First-principles data

Within r2SCAN, a random alloy of InxB1−xN (x = 0.933) (space group P6_3mc) is found to have an average volume per atom of 14.9 Å³ per atom.
Ta6IrRh (space group Pm-3) was studied in HISS+SOC, where its average volume per atom equals 16.8 Å³ per atom.
In5NP2As2 (space group R3m) was studied in r2SCAN, where its average volume per atom equals 24.7 Å³ per atom.
FrZnF3 (space group Pm-3m) was studied in r2SCAN, where its average volume per atom equals 15.6 Å³ per atom.
LaSn2BiO6 (space group R-3) (+1.5% uniaxial deformation along [11-20]) was studied in PET-OMAD-S (machine-learned potential), where its average volume per atom equals 16.2 Å³ per atom.
Within r2SCAN, CoInGe (space group P4/nmm) is found to have an average volume per atom of 16.5 Å³ per atom.
Co5Ni3Pt2 (space group Amm2) was studied in PBEsol, where its average volume per atom equals 11.5 Å³ per atom.
antifluorite Li2O (+3% uniaxial deformation along [001]) was studied in rigid-ion Morse (force field), where its average volume per atom equals 8.3 Å³ per atom. Experiment gives unstrained Li2O (Fm-3m) a volume of 8.22 Å³/atom (diffraction).